DFT results

beta-BiKS₂
functional: GW (G0W0 from PBE)
calculated band gap: 2.2 eV
measured: optical gap 1.55 eV (at room temperature, by diffuse reflectance, on a powder)

Na2FeIO6 (space group P21/c)
functional: DFT-HSE06
calculated band gap: 3.1 eV

Y3Mg2N4Cl (space group R-3m)
functional: DFT-r2SCAN
calculated band gap: 1.3 eV

H₄Li₂Pd (space group Cmce)
functional: G0W0 with spin-orbit coupling
calculated band gap: 1.8 eV